DFT results

tetragonal Ti8FeAg3 (P4/mmm) by r2SCAN meta-GGA -> electron population outside the atomic regions per formula unit 0.63
amorphous Al0.5Zr0.5O1.07N0.46 on 4H-SiC by r²SCAN with hybrid band edges (remark: a learned potential made the glass; this method failed a lab check: barrier for electrons) -> Ec(Al0.5Zr0.5O1.07N0.46) - Ec(4H-SiC) -0.0620 eV
triclinic K2LiNp3S8 (P1) by r²SCAN+rVV10 -> magnetic moment 0.6 μB/atom
a-La0.73Hf0.27O1.64 by r²SCAN+rVV10 (remark: a learned potential made the glass) -> mean Born charge of Hf 4.68 e, mean Born charge of La 4.10 e, mean Born charge of O -2.60 e
P-6m2 TaN(10-10) grown on P2_1/c SrBiO3(010) by r²SCAN+rVV10 (remark: this method failed a lab check: work of separation) -> interface separation energy 2.10 J m⁻²
monoclinic NaPbZnCl5 (C2/c) by r²SCAN+rVV10 -> formation enthalpy -1.6 eV per atom
trigonal Ca3Mg2Cu2Sb4 (P-3m1) by r²SCAN+rVV10 -> calcium phonon band centre 153 cm-1, magnesium phonon band centre 234 cm-1, copper phonon band centre 119 cm-1, antimony phonon band centre 112 cm-1
monoclinic Cs2ZrBrCl5 (Cm) by r2SCAN meta-GGA -> relative permittivity εr (electronic contribution, averaged over directions) 2.964, directionally averaged long-wavelength refractive index 1.722
tetragonal ScNiRh4In2 (P4/mmm) by r²SCAN + spin-orbit coupling -> orbital moment μL of Ni for spins parallel to the c axis 0.073 μ_B, orbital moment μL of Ni for spins parallel to the a axis 0.095 μ_B
orthorhombic WMoC (Pca2_1) by r2SCAN meta-GGA -> cell volume per atom 12 Å³ per atom
monoclinic CsSbPo2 (P2_1/c), Tm incorporated on the Sb sublattice (Tm_Sb), in the growth that favours it most by r²SCAN+rVV10 with HSE06 band edges -> E_form (EF at midgap) 0.81 eV
rhombohedral CaPbTe2 (R-3m), (10-17) surface plane by r2SCAN meta-GGA -> surface energy γ 0.3 J m⁻²
VCr7 (I4/mmm) by r2SCAN meta-GGA -> magnetization 0.020 T, spin polarisation P(EF) -43 %
monoclinic SrAu11Sn (C2/m) by r2SCAN meta-GGA -> interband contribution to ε2 at 3 eV 8.5, interband contribution to ε2 at 5 eV 4.9
orthorhombic BaCaGa4O8 (Imm2), Co incorporated on the Ga sublattice (Co_Ga), in the growth that favours it most by r²SCAN with HSE06 band edges (remark: further charges may be stable) -> charge-state +2 formation energy (EF at the VB maximum) -1.49 eV, charge-state +1 formation energy (EF at the VB maximum) -1.30 eV, charge-state -1 formation energy (EF at the VB maximum) 4.04 eV, charge-state -2 formation energy (EF at the VB maximum) 9.85 eV
Cu2GeSe3 (Cc), Cu vacancy, site 4a at 0.01 0.25 0.5, in the growth that favours it most by r²SCAN with HSE06 band edges (remark: further charges may be stable) -> charge-state -1 formation energy (EF at the VB maximum) 0.53 eV
trigonal magnesium orthogermanate (Mg2GeO4) (P-3m1), on the lattice of Mg2SiO4 by DFT (PBEsol) -> low-frequency dielectric constant 8
cubic europium hexaboride (EuB6) (Pm-3m) by r2SCAN meta-GGA -> bulk elastic modulus 157 GPa [measured: bulk modulus 141 GPa]
orthorhombic Pb2CdS3 (Immm), neutral vacancy on the S sublattice (V_S) (site 2 of 2), 30-atom cell by evGW0@r²SCAN -> calculated largest energy gap near the Fermi level 0.578 eV, calculated energy of the lowest unoccupied state relative to the highest occupied state 0.578 eV
tetragonal GaAl4P5 (I-4) by r2SCAN meta-GGA -> minimum optical phonon frequency ω_min at the Γ point (imaginary modes negative) 144.2 cm-1, average lattice thermal conductivity at 300 K 44.13 W/m·K, 300 K lattice thermal conductivity (LTC) transverse to the c axis 44.48 W/m·K, c-axis lattice thermal conductivity at 300 K 43.43 W/m·K, average κL at 300 K (isotopically pure) 45.14 W/m·K
trigonal Nb3SBr7 (P3m1), Te incorporated on the Br sublattice (Te_Br), site 3d at 0.83 0.17 0.73, in the growth that favours it most by r²SCAN+rVV10 with HSE06 band edges -> charge-state +1 formation energy (EF at the VB maximum) 0.49 eV, charge-state 0 formation energy (EF at the VB maximum) 0.64 eV, charge-state -1 formation energy (EF at the VB maximum) 1.64 eV
tetragonal SrPd4P2 (P4_2/mnm) by r²SCAN with the coupling to phonons -> Sommerfeld constant from r2SCAN with any spin-orbit coupling correction included 10.29 mJ/(mol K²)
cubic Cr3Al (Fm-3m) by r2SCAN meta-GGA -> energy above the convex hull 23 meV atom⁻¹, E_coh 3.62 eV per atom, D_calc 5.62 g/cm3
Ca2Ru2CAs2 (C2/m) by r2SCAN meta-GGA -> calculated energy band gap 0.0 eV